First-principles data

At the r²SCAN with HSE06 band edges level, lithium substituting for strontium in CaSr3O4 (space group Cmmm, no. 65) (2a site, fractional coordinates 0, 0, 0, growth limit where the defect forms most readily) (remark: further charges may be stable) shows an E_form at the VBM (q = +1) of 1.79 eV, an E_form at the VBM (q = 0) of 1.70 eV and an E_form at the VBM (q = -1) of 2.53 eV.

According to r2SCAN, Al3Ir2NiTiZr2 (space group Amm2, no. 38) has an intensity reflection coefficient at 450 nm of 51 %, an intensity reflection coefficient at 550 nm of 54 %, an intensity reflection coefficient at 633 nm of 54 % and an intensity reflection coefficient at 650 nm of 55 %.

At the r²SCAN+rVV10 level, La3AsS2 (space group Immm, no. 71) shows a 11 component of the elastic stiffness tensor in Voigt notation of 139 GPa, a 12 component of the elastic stiffness tensor in Voigt notation of 24.4 GPa, a 13 component of the elastic stiffness tensor in Voigt notation of 80.7 GPa, a 22 component of the elastic stiffness tensor in Voigt notation of 197 GPa, a 23 component of the elastic stiffness tensor in Voigt notation of 24.1 GPa and a 33 component of the elastic stiffness tensor in Voigt notation of 136 GPa.

At the r²SCAN+rVV10 level, CsCrPuS3 (space group Cmcm) shows a site-projected magnetic moment of Cr of 3.31 μ_B and a site-projected magnetic moment of Pu of 4.68 μ_B.

At the r2SCAN level, RbCuHgF6 (space group Imma) shows a largest sphere-integrated spin magnetisation of 1.16 μ_B, an average spin splitting within 1 eV below the valence band maximum of 0.020 eV, an avg. spin splitting (CBM to CBM + 1 eV) of 0.013 eV and an energy by which the best altermagnetic configuration is favored over the best non-altermagnetic one of 2.4 meV per magnetic atom.

According to r2SCAN, In2Rh3Hf2 (space group R-3m, no. 166) has a 11 component of the elastic stiffness tensor in Voigt notation of 244 GPa, a 12 component of the elastic stiffness tensor in Voigt notation of 110 GPa, a 13 component of the elastic stiffness tensor in Voigt notation of 96.5 GPa, a 33 component of the elastic stiffness tensor in Voigt notation of 239 GPa, a 44 component of the elastic stiffness tensor in Voigt notation of 48.6 GPa and a 14 component of the elastic stiffness tensor in Voigt notation of 14.7 GPa.

According to r2SCAN, GaIrMg3 (space group Pmmn, no. 59) has a calculated band gap including spin-orbit coupling of 0.00 eV.

At the HSE06 level, AuCu5Sn2 (space group Amm2) shows a calculated band gap of 0.00 eV.

According to HSE06+D3(BJ), Sn2PtPdS8 (space group P-1, no. 2) (under biaxial strain of +3.6% in the (100) plane, other dimensions fixed) has a calculated band gap of 0.98 eV.

According to r²SCAN+rVV10, Mg2CdZnO4 (space group Pmmm) has a B0 of 170 GPa.

According to r2SCAN, Cr3B4 (space group Immm, no. 71) has an average self-force constant of Cr of 234 N/m and an average self-force constant of B of 277 N/m.

According to r²SCAN with HSE06 band edges, α-FeSi2 on CdSe(10-10) (remark: this method failed a lab check: a barrier's change between two contacts on one III–V crystal; this method failed a lab check: a barrier's change between two nitrides or other such compounds on Si or Ge) has a barrier height ΦBn of 0.355 eV and a barrier height ΦBp of 1.06 eV.

According to r²SCAN+U, W2CeTlO8 (space group C2/c, no. 15) has a largest sphere-integrated spin magnetisation of 0.94 μ_B.

According to r2SCAN, MgAl2S4 (magnesium thioaluminate) (space group Pnma, no. 62) has a 44 component of the elastic stiffness tensor in Voigt notation of 35.8 GPa, a 55 component of the elastic stiffness tensor in Voigt notation of 31.5 GPa and a 66 component of the elastic stiffness tensor in Voigt notation of 34.1 GPa.

According to r²SCAN+rVV10, BiAuCl6 (space group P-1) has an electron effective mass at 16° from the b axis of 2.0 m0 and an electron effective mass at 19° from the normal to the bc plane of 5.7 m0.

At the HSE06 level, KH2PO4 (space group I-42d) shows a calculated band gap of 7.59 eV. When KH2PO4 (I-42d) is measured, the band gap is 6.95 eV (298 K).

According to PBEsol, Cu3Ir (space group Pm-3m, no. 221) has an average electron speed at the Fermi level of 3.672 10⁵ m/s, a G_VRH of 66.65 GPa, a Young's modulus (Voigt–Reuss–Hill average) of 181.5 GPa, a single-crystal elastic constant C11 of 257.0 GPa, a single-crystal elastic constant C12 of 199.4 GPa and a single-crystal elastic constant C44 of 115.6 GPa.

At the HSE06 level, monoclinic Cu2SiS3 shows a calculated Eg^dir of 2.46 eV and a calculated band gap including spin-orbit coupling of 2.46 eV. Experiment gives Cu2SiS3 (Cc) a band gap of 2.56 eV (powder).

At the r²SCAN+D3(BJ) level, Ga7InTe2Se6 (space group P3m1, no. 156) shows a V/N of 26.5 Å³/atom.

At the r2SCAN level, Y4Sn2N (space group I4/mmm) shows a principal EFG component Vzz at the Sn site of -5.00 ×10²¹ V/m², an asymmetry parameter of the electric field gradient at Sn of 0.00, a principal EFG component Vzz at the N site of 3.45 ×10²¹ V/m², an asymmetry parameter of the electric field gradient at N of 0.00, a N quadrupolar coupling constant CQ (absolute value) of 1.70 MHz and a highest N NQR frequency of 1.28 MHz.

According to PET-OMat-S+D3(BJ) (machine-learned potential), iron substituting for indium (site 1 of 3) in In7Te10 (space group R32, no. 155) (sublattice concentration 1/14) has a substitutional energy of 1.66 eV.

According to r²SCAN+U+rVV10, FeRe2O8 (iron(II) perrhenate) (space group C2/m, no. 12) has a spin splitting between the valence band edges of 1.65 eV and a CBM offset between the two spin channels of 0.48 eV.

At the r2SCAN level, Ta4LaN6 (space group Cmcm, no. 63) shows an intensity reflection coefficient at 450 nm of 35 %, an intensity reflection coefficient at 550 nm of 54 %, an intensity reflection coefficient at 633 nm of 60 % and an intensity reflection coefficient at 650 nm of 61 %.

According to MACE-MPA-0 (machine-learned potential), AlCuSiTe4 (space group I-4, no. 82) (remark: without LO-TO splitting) has a highest phonon wavenumber at q = 0 (without LO–TO splitting) of 330 1/cm.

At the r2SCAN level, MgHfGa (space group P63/mmc) shows a lightness (L*) of 77, a CIE a* of 0.00, a b* value of -5 and a metric chroma C*ab of 5.

According to PBEsol, Co2IrSi3 (space group P4/mmm) has a B0 of 246 GPa.

At the r²SCAN with HSE06 band edges level, S on F's site in BaZnF4 (space group Cmc21) (site 4a at 0 0.08 0.55) (remark: further charges may be stable) shows a zero-phonon line for electron capture in charge state 0 of 4.06 eV, an E_rel (e⁻ capture at q = 0) of 1.36 eV, an average vibrational quantum for electron capture by a centre of charge 0 of 35 meV, a Huang–Rhys factor (lower bound) for electron capture in the 0 charge state of 39.4, a classical barrier for nonradiative electron capture in the 0 charge state of 1.34 eV and an emission peak energy for radiative electron capture in charge state 0 of 2.70 eV.

According to r²SCAN+U, CrTiWO6 (space group P42nm) (at 600 K) has a third-order anharmonic force in classically sampled thermal configurations as a percent of the harmonic force of 20, a % of heat-carrying phonon scattering from 4ph processes of 14 and a percentage of lattice thermal conductivity from wave-like tunnelling of 20.

According to PET-OMat-S (machine-learned potential), CoPt3Fe2 (space group P4/mmm, no. 123) has a V/N of 13.8 Å³/atom.

According to r2SCAN, SrLiP (space group P63/mmc, no. 194) (for T = 600 K) has a phonon thermal conductivity in the a direction inside one 100 nm grain of 1.4 W/m-K, a κL along b in a single 100 nm grain of 1.4 W/m-K and a κL along c in a single 100 nm grain of 1.4 W/m-K.

According to r2SCAN, Yb2S3 (space group R-3c) has a ρ × λ (worst axis) of 278 ×10⁻¹⁶ Ω m².

According to HSE06, the (100) Cu2CaGeS4 surface (space group I-42m, no. 121) (14.5 Å thick) has a surface energy γ of 0.66 J/m².